Calculated properties

compound & space group & system & expt. & method & remark & result \\
\hline
rhombohedral CaTiAs2 & #166 & - & - & r²SCAN with the coupling to phonons & - & linear specific heat coefficient γ_el (r2SCAN, incl. any SOC correction) 2.32 mJ/(mol K²) \\
Ti2NiPtGa2 & P-6m2 & - & - & DFT (r2SCAN) & - & worst-axis resistivity scaling figure of merit ρ_0 × λ 20.4 ×10⁻¹⁶ Ω m² \\
Ba5SnTe6 & C2/m & Sn on Te's site, site 4i at 0.26 0 0.74 & - & DD-RSH-CAM & further charges may be stable & (−/2−) defect level above the top of the valence band 1.82 eV; (−/2−) defect level below the bottom of the conduction band 0.73 eV \\
Ta2V4Ga3N3 & C2/c & - & - & DFT (r2SCAN) & - & Ga 4p electron count per atom (filled states) 2.3; normalized first moment of the occupied Ga 4p projected density of states about E_F -3.79 eV; N 2p electron count per atom (filled states) 4.1; normalized first moment of the occupied N 2p projected density of states about E_F -6.70 eV \\
monoclinic MgAl2SiN4 & #7 & - & - & hybrid DFT (HSE06) & - & E_f -1.35 eV/atom \\
monoclinic BiHgOS & #5 & - & - & r²SCAN shifted to the HSE06 gap & - & RI at 589 nm (vibration direction 44° from a) 2.95; refractive index along the b axis at 589 nm 3.11; refractive index n for 589 nm light polarised at 34° to the c axis 3.59 \\
HgxZn1−xTe (x = 0.257) & #216 & randomly substituted solid solution & - & r²SCAN+rVV10 & - & E_f -0.43 eV/atom \\
orthorhombic MgVO3 & #63 & (010) slab, on: anion & - & r²SCAN+U & - & E_ads(H) on an anion 0.31 eV \\
Zr2RuPd & P4/mmm & (110) surface, 9.1 Å film & - & WC & doubtful: it includes the strain energy of another functional's geometry & surface formation energy 1.72 J m-2 \\
hexagonal Sc3Mg2Pt3 & #193 & - & - & DFT (r2SCAN) & - & DOS at the Fermi level 0.68 per eV per atom \\
hexagonal LaRu3B2 & #191 & - & - & DFT (r2SCAN) & - & volume-normalised absorption cross-section of a small spherical particle in water over 400–700 nm 14 μm²/μm³; volume-normalised absorption cross-section of a small spherical particle in water over 700–1350 nm 5.5 μm²/μm³ \\
tetragonal Zr2TaRu5Si2 & #127 & - & - & DFT (r2SCAN) & - & ε′(633 nm) 20; imaginary part of the relative permittivity at 633 nm 23 \\
KNaThF6 & P-3 & (10-10) surface, ending in half a plane of Na over F, from the bulk band edges & - & DFT (r2SCAN) & - & VBM depth below vacuum 7.93 eV \\
monoclinic NaC2O3N2H3 & #11 & - & - & DFT (r2SCAN) & - & phonon free energy F_ph(50 K) 167 meV atom⁻¹; phonon free energy F_ph(100 K) 165 meV atom⁻¹; phonon free energy F_ph(200 K) 158 meV atom⁻¹; phonon free energy F_ph(298 K) 146 meV atom⁻¹; phonon free energy F_ph(600 K) 85 meV atom⁻¹; phonon free energy F_ph(1000 K) -38 meV atom⁻¹ \\
trigonal BaSnWO6 & #149 & - & - & r²SCAN+D3(BJ)-ATM & - & wavenumber of the lowest-lying optical phonon at the Brillouin zone centre (negative if imaginary) 80.84 cm-1; mean electronic dielectric constant ε_∞ 3.791; long-wavelength refractive index n_∞ averaged over polarisation directions 1.947; optical anisotropy Δn (n_e − n_o) -0.240 \\
orthorhombic Ba3AgAs4 & #71 & - & - & r²SCAN+rVV10 & - & volume-normalised absorption cross-section of a small spherical particle in water over 400–700 nm 11 μm²/μm³; volume-normalised absorption cross-section of a small spherical particle in water over 700–1350 nm 3.6 μm²/μm³ \\
orthorhombic CaGe & #63 & - & - & DFT (r2SCAN) & - & volume 24.6 Å³/atom \\
tetragonal WMo & #129 & - & - & DFT (r2SCAN) & - & unscreened intraband plasma energy 7.31 eV; lowest plasmon energy 10.83 eV; absorptance averaged over the solar spectrum in the opaque limit 36 %; daylight transmittance of a 10 nm film 16 %; width of the photon-energy range with hyperbolic dispersion 0.00 eV; ⟨ε_2^inter⟩ (800–2500 nm) 22 \\
orthorhombic YFeB2 & #62 & - & - & r²SCAN with spin–orbit coupling & - & orbital moment μ_L of Fe for spins parallel to the c axis 0.037 μB \\
hexagonal SrAgBi & #186 & - & SrAgBi (P63/mmc): volume = 29.10 Å³/atom (diffraction) & DFT (PBEsol) & - & volume 28.1 Å³/atom \\
tetragonal Sr2Au4ZnSi3 & #115 & - & - & DFT (r2SCAN) & - & density of states at the Fermi level with spin-orbit coupling 0.40 per eV per atom \\
Sc6BiSb3As2 & C2/m & - & - & DFT (r2SCAN) & - & shortest Sc–As bond length 2.75 Å; shortest Sc–Sb bond length 2.86 Å; shortest Sc–Bi bond length 2.92 Å \\
monoclinic Ca2N2S & #15 & +1.6% [010] uniaxial strain & - & DFT (LDA) & - & wavenumber of the lowest-lying optical phonon at the Brillouin zone centre (negative if imaginary) 100.7 cm-1 \\
SrCaAl4O8 & Pm & - & - & rigid-ion Morse (force field) & - & VRH shear modulus G 70.17 GPa; E_VRH 184.0 GPa; highest Gamma-point phonon wavenumber of the calculated cell 830.0 cm-1; alloy formation enthalpy from the P21/m parent compounds CaAl2O4 and SrAl2O4 10.32 meV atom⁻¹; ν_VRH 0.311; speed of sound (longitudinal, polycrystalline) 7.958 km s⁻¹ \\